First-principles data

ordered Hf0.5Zr0.5O2 in No. 65, 6 GPa / HSE06 / calculated band gap 5.3 eV
tetragonal F4Ge in No. 139 / HSE06 / calculated band gap 6.4 eV
monoclinic AlCsCuF6 in No. 5, fixed CsAgAlF6 cell / HSE06 / calculated band gap 4.7 eV
tetragonal Br2PSbSr4 in No. 119 / PBEsol / calculated band gap 0.9 eV
tetragonal ordered Mg0.5Cd0.5S in No. 115 / HSE06 / calculated band gap 3.0 eV
monoclinic Co2Ge2La2N in No. 12 / vdW-DF3-opt2 / calculated band gap 0.0 eV
tetragonal Ba6Bi3S2 in No. 139 / HSE06 / calculated band gap 0.0 eV
tetragonal FeMn2Ni3 in No. 123 / HSE06 / calculated band gap 0.0 eV
wolframite-type MgWO4 in P2/c / r²SCAN, corrected for spin-orbit coupling / calculated band gap 3.8 eV; vs measured: band gap = 4.95 eV (77 K, excitation threshold of thermally stimulated luminescence)
monoclinic C5H13Cl3N2Zn in No. 4 / HSE06+D3 / calculated band gap 6.6 eV
hexagonal Al2FeGe in No. 194 / r2SCAN / calculated band gap 0.0 eV
orthorhombic SV in No. 59 / HSE06 / calculated band gap 2.1 eV
La3BiO2 in I4/mmm / HSE06 / calculated band gap 0.0 eV
monoclinic FeGaO6Sb in No. 15 / HSE06 / calculated band gap 1.6 eV
trigonal CaMg2P2 in No. 164 / HSE06 / calculated band gap 2.1 eV
triclinic Ni9S10 in No. 2 / HSE06 / calculated band gap 0.0 eV
rhombohedral KLaSe2 in No. 166 / HSE06 / calculated band gap 3.0 eV
BeCd6SeTe6 in R3m / HSE06 / calculated band gap 1.4 eV
ZnS2 in Pa-3, on the r2SCAN structure / DD-r²SCANH with spin-orbit coupling / calculated band gap 2.7 eV; vs measured: band gap = 2.7 eV
InAl2As3 in I-4m2, on the lattice of InAl2P3 / HSE06 / calculated band gap 1.9 eV
monoclinic GaGeMg2 in No. 11 / PBEsol / calculated band gap 0.0 eV
orthorhombic IrSe2 in No. 62 / optB86b-vdW / calculated band gap 0.0 eV; vs measured: optical gap = 1.0 eV (orthorhombic, polycrystal, p-type, approximate value)
NH4GaBP2O8(OH) in P21/c / HSE06 / calculated band gap 6.9 eV
rock-salt EuSe in Fm-3m, on the r2SCAN+rVV10 structure / HISS / calculated band gap 1.1 eV; vs measured: optical gap = 1.8 eV (fcc, 4f to 5d t2g gap)
monoclinic EuLiS3Sm in No. 12 / HSE06 (remark: 4f levels left out) / calculated band gap 0.8 eV
orthorhombic Cl5CuMgNa2 in No. 36 / HSE06 / calculated band gap 3.8 eV
wurtzite BeO in No. 186, under biaxial strain of +2% in the (10-10) plane / GLLB-SC / calculated band gap 10.8 eV; vs measured: unstrained BeO (wurtzite, P63mc): band gap = 10.63 eV (77 K, direct)
tetragonal Li3Ni in No. 123 / HSE06 (remark: doubtful: it relaxed to a cell whose proportions differ from the given one's by over 8%) / calculated band gap 0.0 eV
AcMnOTe2 in C2/m / HSE06 / calculated band gap 0.0 eV
triclinic AlO4V in No. 2 / r2SCAN / calculated band gap 3.5 eV
monoclinic Se6UW2 in No. 8 / HSE06+D3 / calculated band gap 0.3 eV
hexagonal Mo3NiRu2 in No. 187, (11-20) slab, thickness t = 6.8 Å / HSE06 / calculated band gap 0.0 eV